Computed values

Eu$_{2}$Pd$_{3}$Si in R$\bar{3}$m by r2SCAN -> volume per atom 19.0 Å3/atom
In2NiCu in P4/mmm by PBEsol -> volume per atom 15.6 Å3/atom
Th2NiC in Cmcm by r2SCAN -> volume per atom 20.1 Å3/atom
Mg2BrI3 in Pm by LDA -> volume per atom 30.6 Å3/atom
AgIrCuAl$_{3}$ in P2/m by SevenNet-0 (machine-learned potential) -> volume per atom 17.4 Å3/atom
Fr6PoO6 in R-3 by r2SCAN+rVV10 -> volume per atom 25.6 Å3/atom
KNbN$_{2}$ in P3$_{1}$21 by r2SCAN -> volume per atom 18.2 Å3/atom
ZrTiO$_{4}$ in Pmmm, +1.2% uniaxial strain along [010] by PBEsol -> volume per atom 11.7 Å3/atom
AgCdSbS4 in I-4 by PET-OMat-S+D3(BJ) (machine-learned potential) -> volume per atom 25.5 Å3/atom
RuIn$_{2}$ in P4/mmm by vdW-DF3-opt1 -> volume per atom 20.8 Å3/atom
Hf$_{4}$RhIn in P4/mmm by PET-OMat-S (machine-learned potential) -> volume per atom 20.7 Å3/atom
Zn$_{2}$Ga$_{2}$O$_{5}$ in P6$_{3}$/mmc by r2SCAN -> volume per atom 10.9 Å3/atom
HfRuRhGa in F$\bar{4}$3m, +3% biaxial strain in the (001) plane by PET-OMat-S (machine-learned potential) -> volume per atom 16.0 Å3/atom
Pb5S2SeTe2 in I4mm, at 2 GPa by r2SCAN -> volume per atom 29.8 Å3/atom
Y$_{3}$ScO$_{6}$ in R3 by PET-OMAD-S (machine-learned potential) -> volume per atom 13.5 Å3/atom
CaC$_{2}$ in Immm by r2SCAN -> volume per atom 16.4 Å3/atom [experimental value: CaC2 (P-1): volume 16.32 Å³/atom (diffraction)]